First-principles data

At the r²SCAN+rVV10 level, TlInF₂ (P4mm) shows an average Bader charge of Tl of 0.66 e, an average Bader charge of In of 0.95 e and an average Bader charge of F of -0.81 e.
At the r²SCAN level, a Ta_Hf-La_Hf pair in HfZrO₄ (Pc) (atomically ordered alloy) (remark: the host may rearrange around La_Hf–Ta_Hf(+2); the host may rearrange around La_Hf(+1)) shows an Eb (> 0 is attractive) for La_Hf[+] + Ta_Hf[+] ⇌ (La_Hf–Ta_Hf)[2+] of -0.03 eV.
According to r²SCAN, Ti₄WC₅ (R3̄m) has an ε2 at 3 eV excluding the intraband (Drude) term of 19 and an ε2 at 5 eV excluding the intraband (Drude) term of 11.
According to r²SCAN+rVV10, C₁₁H₁₅N₃O₃ (P2₁) has an energy above the convex hull of 278 meV/atom, a cohesive energy Ec of 4.63 eV per atom and a density ρ of 1.43 g cm⁻³.
According to r²SCAN+rVV10, La5PtSb2 (Pbam) has an unscreened plasma energy of the conduction electrons of 1.72 eV, a smallest principal value of unscreened ħω_p of 1.35 eV, a position of the lowest plasmon resonance of 13.00 eV, a quasi-static Q_LSPR (−ε1/ε2) at 633 nm of 0.03, a solar absorptance at zero transmittance of 48 % and a visible light transmission (VLT) through a 10 nm film of 41 %.
According to HSE06+SOC, gamma-GaSe has an intrinsic carrier conc. (T = 900 K) of 7.5e+14 cm^-3.
At the HSE06 level, RuAl2 (Fddd) shows a theoretical VBM–CBM gap of 0.59 eV. As measured, RuAl2 (Fddd) has a band gap of 0.3 eV (polycrystal, 95% dense, Arrhenius fit of resistivity above 500 K).
According to r²SCAN, Zr₂Ni (Pnma) has a DOS at the Fermi level of 0.73 per eV per atom.
According to r²SCAN+U+rVV10, CaFe₂Cl₈ (C2/c) has a ΔE to next VB (same spin) of 0.02 eV.
According to GGA-PBEsol, Ba2CaS3 (Immm) has a polycrystalline shear wave velocity of 2.676 km/s and a Debye temperature from elastic constants of 289.4 K.
At the r²SCAN level, PuFeAl (C2/m) shows an absolute local spin moment on Pu including SOC of 4.17 μ_B, an absolute local spin moment on Fe including SOC of 2.07 μ_B and a net spin moment μS from a spin-orbit calculation of 3.25 μB per formula unit.
According to r²SCAN, Na₂MgZnF₆ (R3) has a density ρ of 3.507 g cm⁻³, a mean nearest-neighbour distance of 2.035 angstrom, a cell length a of 5.349 angstrom, a cell parameter along the c axis of 28.61 angstrom and an average distance from the Zn site to its 6 nearest neighbors of 2.058 angstrom.